First-principles data

Within r²SCAN, wurtzite BeS (space group P63mc) is found to have an average volume per atom of 14.5 A^3/atom. Within r²SCAN, orthorhombic La3 N1 S3 (100) (space group Pnma) (terminated by LaS over S) is found to have a displacement of surface lanthanum atoms away from the middle of the slab of -0.14 Å and a displacement of surface sulfur atoms away from the middle of the slab of 0.09 Å. Within r²SCAN, orthorhombic S4 Sc2 Sn1 (space group Cmcm) is found to have an average volume per atom of 21.5 A^3/atom. Experimentally, K1 Na1 O4 S1 (P3m1) has a volume of 13.96 Å³/atom (diffraction). Within r²SCAN, trigonal K1 Na1 O4 S1 (space group P$\bar{3}$m1) is found to have an average volume per atom of 13.8 A^3/atom.